compound	space group	case	experimental value	functional	remark	result
Ti<sub>2</sub>AlN	P6<sub>3</sub>/mmc	-0.5% biaxial strain in the (0001) plane	-	CHGNet 0.3.0 (machine-learned potential)	-	lowest optical phonon at the zone centre (negative if imaginary) 42.37 cm⁻¹
LaPdSiN	P4/nmm	-	-	PET-OMat-S (machine-learned potential)	-	lowest optical phonon at the zone centre (negative if imaginary) 96.59 cm⁻¹
TaRuNiCu	Pmmm	-	-	HSE06 hybrid DFT	-	lowest optical phonon at the zone centre (negative if imaginary) 130.6 cm⁻¹
Cu<sub>2</sub>ZnCdV<sub>2</sub>O<sub>8</sub>	C2/m	+3% biaxial strain in the (001) plane	-	DFT (PBEsol)	-	lowest optical phonon at the zone centre (negative if imaginary) 30.55 cm⁻¹; mean electronic relative permittivity 6.375; long-wavelength refractive index (mean over directions) 2.525
ZnP2	I4122	-	ZnP2 (P41212): thermal conductivity 14 W/(m K) (single crystal, 300 K)	DFT (PBEsol)	-	lowest optical phonon at the zone centre (negative if imaginary) 94.65 cm⁻¹; mean lattice thermal conductivity at 300 K 8.010 W/(m K); lattice thermal conductivity across the c axis at 300 K 6.693 W/(m K); lattice thermal conductivity along the c axis at 300 K 10.64 W/(m K); mean lattice thermal conductivity at 300 K with a single isotope of each element 8.226 W/(m K)
SnZnS<sub>2</sub>	P3m1	-	-	r2SCAN meta-GGA	-	lowest optical phonon at the zone centre (negative if imaginary) 52.70 cm⁻¹
rutile TaO<sub>2</sub>	-	-	-	HSE06 hybrid DFT	-	lowest optical phonon at the zone centre (negative if imaginary) 80.10 cm⁻¹
Y<sub>2</sub>O<sub>2</sub>ClBr	P4mm	on the lattice of La2O2ClBr	-	DFT (PBEsol)	-	lowest optical phonon at the zone centre (negative if imaginary) 16.58 cm⁻¹; mean electronic relative permittivity 4.372; long-wavelength refractive index (mean over directions) 2.091; birefringence (extraordinary less ordinary index) -0.100
Zn<sub>4</sub>S<sub>3</sub>Se	Pmm2	-	-	SOGGA	-	lowest optical phonon at the zone centre (negative if imaginary) 61.95 cm⁻¹; mean electronic relative permittivity 6.423; long-wavelength refractive index (mean over directions) 2.534
Cd<sub>3</sub>HgS<sub>2</sub>Se<sub>2</sub>	R3m	+1.12% shear strain between [0001] and [11-20]	-	r2SCAN meta-GGA	-	lowest optical phonon at the zone centre (negative if imaginary) 20.34 cm⁻¹
Fe3Cu	P63/mmc	-	-	r2SCAN meta-GGA	-	lowest optical phonon at the zone centre (negative if imaginary) 74.83 cm⁻¹
Al<sub>2</sub>GeO<sub>5</sub>	Cmcm	-	-	r2SCAN meta-GGA	-	lowest optical phonon at the zone centre (negative if imaginary) 162.3 cm⁻¹; mean lattice thermal conductivity at 300 K 9.937 W/(m K); mean lattice thermal conductivity at 300 K with a single isotope of each element 9.991 W/(m K)
Rh<sub>2</sub>Sn<sub>3</sub>Ge	Fmm2	on the lattice of Rh2InSn3	-	r2SCAN meta-GGA	-	lowest optical phonon at the zone centre (negative if imaginary) -32.72 cm⁻¹
Sn<sub>3</sub>Ge<sub>2</sub>C	I-4m2	-2% uniaxial strain along [001]	-	PET-OMAD-S (machine-learned potential)	-	lowest optical phonon at the zone centre (negative if imaginary) 43.05 cm⁻¹
Sc<sub>2</sub>InGaO<sub>6</sub>	P-3m1	-2% uniaxial strain along [0001]	-	HSE06 hybrid DFT	-	lowest optical phonon at the zone centre (negative if imaginary) 67.89 cm⁻¹
BaIrSiO<sub>6</sub>	P312	-	-	DFT (PBEsol)	doubtful	lowest optical phonon at the zone centre (negative if imaginary) 85.03 cm⁻¹